Simulation summary

Formula; Space group; Functional; Remark; Computed band gap Eg [eV]; expt.
intermetallic Ti₃Ta₄Nb₄; C2/m; DFT-r2SCAN; -; 0.00; -
Ga₂GeTe₄; I-42m; DFT-HSE06; -; 0.19; -
BaPrNpO6; P-31c; DFT-HSE06; 4f levels left out; 3.20; -
GeSe2; P42/nmc; DFT-HSE06; -; 1.08; GeSe2 (P21/c): band gap 2.74 eV (at an unstated temperature)